{"formula": "NaVS2O8 (C2/m, Z = 2, 293 K, diffraction)", "source": "measured", "unit cell volume [Å³]": 295.1}
{"formula": "ZnSe (wurtzite, P63mc, Z = 2)", "source": "measured", "unit cell volume [Å³]": 89.58}
{"formula": "CdS (P63mc, 4 atoms per cell, 298 K, powder X-ray diffraction)", "source": "measured", "unit cell volume [Å³]": 99.41}
{"formula": "Yb3Ge5 (Th3Pd5 type, P-62m, Z = 1, X-ray powder diffraction)", "source": "measured", "unit cell volume [Å³]": 168.9}
{"formula": "La3Au2 (P4/mbm, Z = 2, single crystal, 295 K, single-crystal X-ray diffraction)", "source": "measured", "unit cell volume [Å³]": 288.7}
{"formula": "Mo5Si3 (Mn5Si3 type, P63/mcm, 16 atoms per cell, Nowotny phase)", "source": "measured", "unit cell volume [Å³]": 227.2}
{"formula": "Cr2Te3 (trigonal Cr2S3 type, P-31c, Z = 4, 85 K, neutron diffraction)", "source": "measured", "unit cell volume [Å³]": 475.7}
{"formula": "PH12C6SN3 (R3m, hexagonal axes, 69 atoms per cell, diffraction)", "source": "measured", "unit cell volume [Å³]": 622.4}
{"formula": "Ce2Rh3Si5 (orthorhombic U2Co3Si5-type, Ibam, 40 atoms per cell, Ibam setting, powder XRD refinement)", "source": "measured", "unit cell volume [Å³]": 676.1}
{"formula": "CaMn2P2 (trigonal CaAl2Si2-type, P-3m1, Z = 1, single crystal, 300 K, single-crystal XRD)", "source": "measured", "unit cell volume [Å³]": 99.88}
{"formula": "Ta5GeB2 (I4/mcm, 32 atoms per cell)", "source": "measured", "unit cell volume [Å³]": 450.7}
{"formula": "CaMgB2O5 (P21/c, Z = 8, diffraction)", "source": "measured", "unit cell volume [Å³]": 742.9}
{"formula": "TlBa2CaCu2O7 (Tl1212, P4/mmm, 13 atoms per cell, oxygen-deficient)", "source": "measured", "unit cell volume [Å³]": 189.1}
{"formula": "CuFeS2 (chalcopyrite, I-42d, 16 atoms per cell)", "source": "measured", "unit cell volume [Å³]": 290.5}
{"formula": "Nb2Co4O9 (P-3c1, Z = 2, 297 K, diffraction)", "source": "measured", "unit cell volume [Å³]": 327.9}
{"formula": "H5C4SN2Cl (Cmcm, Z = 4, 295 K, diffraction)", "source": "measured", "unit cell volume [Å³]": 677.2}
{"formula": "Ca3Al2H12O12 (Ia-3d, Z = 8, 100 K, diffraction)", "source": "measured", "unit cell volume [Å³]": 1971}
{"formula": "Tl2HgSnS4 (I-42m, Z = 2)", "source": "measured", "unit cell volume [Å³]": 413.8}
{"formula": "CoCu2SnSe4 (I-42m, Z = 2, diffraction)", "source": "measured", "unit cell volume [Å³]": 363.4}
{"formula": "Ho2Cu2O5 (Pna21, 36 atoms per cell, diffraction)", "source": "measured", "unit cell volume [Å³]": 471.4}
{"formula": "SrTl2O4 (Pnma, 28 atoms per cell, diffraction)", "source": "measured", "unit cell volume [Å³]": 400.3}
{"formula": "Mn2SiS4 (olivine, orthorhombic, Pnma, 28 atoms per cell, 300 K, powder XRD)", "source": "measured", "unit cell volume [Å³]": 560.6}
{"formula": "YbNi2 (MgCu2 type (C15), Fd-3m, Z = 8)", "source": "measured", "unit cell volume [Å³]": 357.8}
{"formula": "Ba17Dy16Zn8Pt4O57 (I4/m, Z = 2, diffraction)", "source": "measured", "unit cell volume [Å³]": 3005}
{"formula": "NdMnSi2 (Cmcm, Z = 4, powder X-ray diffraction)", "source": "measured", "unit cell volume [Å³]": 286.1}
{"formula": "Cu3C4N20H12 (P-1, Z = 2, 298 K, diffraction)", "source": "measured", "unit cell volume [Å³]": 860.1}
{"formula": "Ca3Ge2P4 (P21/c, 36 atoms per cell, diffraction)", "source": "measured", "unit cell volume [Å³]": 813.5}
{"formula": "C7H9ClNO (P-1, Z = 2, 200 K, diffraction)", "source": "measured", "unit cell volume [Å³]": 366.3}
{"formula": "WCo3 (Ni3Sn type (D0_19), P63/mmc, Z = 2, X-ray diffraction)", "source": "measured", "unit cell volume [Å³]": 94.13}
{"formula": "BaMnO4 (Pnma, Z = 4, diffraction)", "source": "measured", "unit cell volume [Å³]": 362.3}
{"formula": "NbReSi (orthorhombic FeSiTi-type, Ima2, 36 atoms per cell, 300 K, Ima2 setting, powder XRD)", "source": "measured", "unit cell volume [Å³]": 540.9}
{"formula": "NiAs2 (pyrite, Pa-3, 12 atoms per cell, 298 K)", "source": "measured", "unit cell volume [Å³]": 191.4}